Simulation summary

PBEsol+DMFT run on delafossite PdCoO2 in R-3m, -1.2% biaxial strain in the (0001) plane finished: electronic heat capacity coefficient γ = 1.348 mJ/(mol K²) [observed: unstrained PdCoO2 (R-3m): Sommerfeld coefficient 1.28 mJ/(mol K²)]